{"formula": "AlZnY2", "sg": "P4/mmm", "xc": "r2SCAN meta-GGA", "volume [Å³ per atom]": 23}
{"formula": "HfSc2SrO6", "sg": "P4/mmm", "xc": "r2SCAN meta-GGA", "volume [Å³ per atom]": 13}
{"formula": "Zn4PtPd5", "sg": "P4/mmm", "xc": "r2SCAN meta-GGA", "volume [Å³ per atom]": 14}
{"formula": "ZrO3", "sg": "Cmcm", "case": "at 4.5 GPa", "xc": "rev-vdW-DF2", "volume [Å³ per atom]": 11}
{"formula": "NbMn3O8", "sg": "Cc", "xc": "r2SCAN+U", "volume [Å³ per atom]": 11}
{"formula": "AlSr2LiSi2", "sg": "Ibam", "xc": "DFT (PBEsol)", "volume [Å³ per atom]": 23}
{"formula": "Co4MoTi5", "sg": "P4/mmm", "xc": "DFT (PBEsol)", "volume [Å³ per atom]": 13}
{"formula": "C26H10F2N4S2", "sg": "P-1", "xc": "r2SCAN+D3(BJ)", "remark": "doubtful: the cell isn't fully relaxed", "volume [Å³ per atom]": 11, "experimental value": "volume 11.63 Å³/atom (298 K, diffraction)"}
{"formula": "Ni2SrAs2", "sg": "I4/mmm", "case": "-1.5% biaxial strain in the (100) plane", "xc": "DFT (PBEsol)", "volume [Å³ per atom]": 17}
{"formula": "Mo2Ti2CN", "sg": "Imm2", "xc": "HSE06 hybrid DFT", "volume [Å³ per atom]": 12}
{"formula": "Pt2RhSc", "sg": "P4/mmm", "case": "-2% uniaxial strain along [100]", "xc": "r2SCAN meta-GGA", "volume [Å³ per atom]": 15}
{"formula": "B4H10", "sg": "P21/c", "xc": "r2SCAN+rVV10", "volume [Å³ per atom]": 8}
{"formula": "Cd8Mg3SrTe12", "sg": "P1", "xc": "HSEsol", "volume [Å³ per atom]": 35}
{"formula": "GaPtSc2", "sg": "P21/m", "xc": "r2SCAN meta-GGA", "volume [Å³ per atom]": 19}
{"formula": "AlCuS2", "sg": "Pmn21", "xc": "WC", "volume [Å³ per atom]": 18, "experimental value": "AlCuS2 (I-42d): volume 18.38 Å³/atom (diffraction)"}
{"formula": "Al3AuCa3Si2", "sg": "P-62m", "xc": "r2SCAN meta-GGA", "volume [Å³ per atom]": 20}